Simulation summary

vdW-DF-cx run on BaPdZn2 (R-3m) finished: cell volume per atom = 23.1 A^3/atom
r2SCAN run on Zr2ZnSi2 (C2/m) finished: elastic constant C44 = 109 GPa, elastic constant C55 = 79.0 GPa, elastic constant C66 = 95.3 GPa, elastic constant C15 = -2.5 GPa, elastic constant C25 = 2.2 GPa, elastic constant C35 = -8.5 GPa
EAM (force field) run on CoPt3 (P4/mmm, no. 123) finished: elastic constant C44 = 93.18 GPa, Poisson's ratio ν_H in the Hill approximation = 0.376, longitudinal wave velocity of the polycrystalline aggregate = 4.327 km s⁻¹, transverse wave speed c_T in a polycrystalline solid = 1.929 km s⁻¹, elastic Debye temperature θ_D = 269.0 K
SOGGA run on Mg2CuAlSe4 (I-42m, no. 121), +1.5% isotropic strain within the (100) plane finished: cell volume per atom = 23.6 A^3/atom
r2SCAN run on Sr2Au4Al3Ge (P-4m2, no. 115) finished: nearest-neighbour bond length d(Au–Al) = 2.57 Å, nearest-neighbour bond length d(Au–Ge) = 2.65 Å, nearest-neighbour bond length d(Sr–Au) = 3.40 Å
r2SCAN run on Ni7Sn2GeAs2 (I4/mmm, no. 139) finished: R at λ = 450 nm = 55 %, R at λ = 550 nm = 65 %, R at λ = 633 nm = 65 %, R at λ = 650 nm = 65 %
LDA run on CV2 (P-3m1), +3.6% shear strain between [0001] and [1-100] (remark: without LO-TO splitting) finished: highest phonon wavenumber at q = 0 (without LO–TO splitting) = 723 cm-1
r2SCAN+D4 run on Ca4Bi6O13 (Pm), Ba substituting for Ca, 1 in 8 finished: calculated widest gap in the density of states around E_F = 2.369 eV, calculated energy separation between the highest filled and lowest empty states = 2.369 eV [experiment: undoped Ca4Bi6O13 (Amm2): band gap = 2.82 eV (powder, diffuse reflectance)]
HSE06 run on amorphous SrTiO3, Sr vacancy, mean over sites (remark: this method failed its lab check; a learned potential made the glass) finished: charge-state transition level (0/1-) referenced to the VBM = 2.00 eV, charge-state transition level (0/1-) under the CBM = 2.81 eV, charge-state transition level (1-/2-) referenced to the VBM = 1.32 eV, charge-state transition level (1-/2-) under the CBM = 3.48 eV, charge-state transition level (0/2-) referenced to the VBM = 1.66 eV, charge-state transition level (0/2-) under the CBM = 3.15 eV
r2SCAN run on NbFeB3 (Cmcm, no. 63) finished: E_form = -0.55 eV/atom
r2SCAN run on CaTa2O3(PO4)2 (C2/c, no. 15) finished: pressure coefficient of the band gap dE_g/dP = 49.9 meV/GPa, calculated slope of E_g versus the natural logarithm of volume = -4.64 eV, calculated hydrostatic deformation potential of the lowest direct gap (dE/d ln V) = -4.53 eV, bulk modulus = 93.1 GPa
r2SCAN with spin–orbit coupling run on Ca5Al2Sb6 (Pbam, no. 55) (remark: The undoped crystal's own electrons and holes change the coefficient by 10 μV/K or more up to 10¹⁹ per cm³ at 600 K and up to 10²⁰ at 900 K, and the second set's often at heavier doping and lower temperature too. Those values hang on the gap, and on giving electrons and holes the same relaxation time. r2SCAN usually makes a gap too narrow. HSE06 gives these bands a gap of 0.55 eV) finished: S (undoped, τ ∝ 1/DOS, 300 K) = -159 μV/K, S (undoped, τ ∝ 1/DOS, 600 K) = -49 μV/K, S (undoped, τ ∝ 1/DOS, 900 K) = 22 μV/K
r2SCAN+rVV10 run on cubic lanthanum hafnate (110)/β-Ba2TiO4(10-1) finished: separation work = 1.02 J/m2, shortest interatomic distance across the interface = 2.04 Å, interface dipole = 0.756 eV
r2SCAN run on CsSmW2O8 (P-3m1, no. 164) (remark: 4f levels left out) finished: E_hull = 44 meV per atom, density ρ = 4.87 g/cc, DFT+SOC formation energy = -2.689 eV/atom
LDA run on Cs2MgSn3Se8 (P2_12_12_1, no. 19) finished: E_form = -0.72 eV/atom
PBEsol run on NaErO2 (I4_1/amd, no. 141) (remark: doubtful) finished: N(E) within ~0.2 eV of E_F = 1.257 states/eV per atom